Neodymium (Nd)'s ionization potential is 5.53 eV. The element gadolinium (Gd) has an ionization potential of 6.15 eV. Tables give the ionization potential of radon (Rn) as 10.75 eV. Calcium (Ca) has an ionization potential of 6.11 eV.